formula & symmetry & functional & result & experiment \\
\hline
orthorhombic intermetallic Nb3Cd2 & Fmmm & PBEsol+DMFT & electronic specific-heat coefficient γ 6.805 mJ/(mol K²) & - \\
ZnH2Se2O8 & P21/c & r²SCAN & Cv(50 K) 47 J/(mol K); Cv(100 K) 100 J/(mol K); Cv(200 K) 169 J/(mol K); Cv(298 K) 211 J/(mol K); Cv(600 K) 270 J/(mol K); Cv(1000 K) 296 J/(mol K) & - \\
Ir5Ga3 & Cmmm & r²SCAN & distance to the convex hull 92 meV atom⁻¹; cohesive energy Ec 5.76 eV atom⁻¹; D(EF) 0.58 per eV per atom; bare Sommerfeld coefficient 10.96 mJ/(mol K²); volumetric mass density 17.22 g/cc; formation energy E_f calculated with spin–orbit coupling (SOC) -0.221 eV atom⁻¹ & - \\
La4Zn3Ga & R-3m & r²SCAN & distance to the convex hull 18 meV atom⁻¹; cohesive energy Ec 3.28 eV atom⁻¹; D(EF) 1.11 per eV per atom; bare Sommerfeld coefficient 21.04 mJ/(mol K²); volumetric mass density 6.42 g/cc & - \\
tetragonal scandium magnesium chromium carbide (Sc2MgCrC) & P4/mmm & r²SCAN & distance to the convex hull 91 meV atom⁻¹; cohesive energy Ec 4.44 eV atom⁻¹; D(EF) 0.30 per eV per atom; bare Sommerfeld coefficient 3.55 mJ/(mol K²); volumetric mass density 3.45 g/cc & - \\
orthorhombic ordered In0.2Al0.8As0.6P0.4 & Imm2 & GGA-PBEsol & lowest zone-center optical phonon frequency (negative if imaginary) 52.86 cm^-1; isotropically averaged linear thermal expansion coefficient (TEC) at room temperature 2.878 ppm/K; mode-averaged Grüneisen parameter at room temperature 0.402; Cp at room temperature 43.88 J/(mol K); entropy at 298.15 K 56.40 J/(mol K) & - \\
monoclinic intermetallic La8CoRuRh2 & P2/m & r²SCAN & distance to the convex hull 51 meV atom⁻¹; cohesive energy Ec 4.81 eV atom⁻¹; D(EF) 0.77 per eV per atom; bare Sommerfeld coefficient 21.8 mJ/(mol K²); volumetric mass density 6.37 g/cc & - \\
monoclinic yttrium orthoaluminate (YAlO3) & P2_1/m & PET-OMAD-S (machine-learned potential) & lowest zone-center optical phonon frequency (negative if imaginary) 104.3 cm^-1; isotropically averaged linear thermal expansion coefficient (TEC) at room temperature 3.654 ppm/K; mode-averaged Grüneisen parameter at room temperature 0.631; Cp at room temperature 91.70 J/(mol K); entropy at 298.15 K 83.75 J/(mol K) & YAlO3 (Pnma): heat capacity 91.3 J/(mol K) (298 K, quoted from Aggarwal et al.); YAlO3 (perovskite, Pnma): linear thermal expansion coefficient 9 10⁻⁶/K (single crystal) \\
tetragonal intermetallic V2PtGa & P4/mmm & PBEsol+DMFT & electronic specific-heat coefficient γ 16.792 mJ/(mol K²) & - \\
cubic Ta4C3N & Pm-3m & r²SCAN & distance to the convex hull 81 meV atom⁻¹; cohesive energy Ec 8.21 eV atom⁻¹; D(EF) 0.33 per eV per atom; bare Sommerfeld coefficient 6.24 mJ/(mol K²); volumetric mass density 14.63 g/cc; formation energy E_f calculated with spin–orbit coupling (SOC) -0.765 eV atom⁻¹ & - \\
trigonal intermetallic TiOs3Be8 & P3m1 & r²SCAN & distance to the convex hull 17 meV atom⁻¹; cohesive energy Ec 5.39 eV atom⁻¹; D(EF) 0.36 per eV per atom; bare Sommerfeld coefficient 10.3 mJ/(mol K²); volumetric mass density 9.84 g/cc; formation energy E_f calculated with spin–orbit coupling (SOC) -0.437 eV atom⁻¹ & - \\
monoclinic strontium ruthenium fluoride (SrRuF6) & C2 & r²SCAN & Cv(50 K) 43.2 J/(mol K); Cv(100 K) 92.8 J/(mol K); Cv(200 K) 144.0 J/(mol K); Cv(298 K) 168.0 J/(mol K); Cv(600 K) 190.4 J/(mol K); Cv(1000 K) 196.0 J/(mol K) & - \\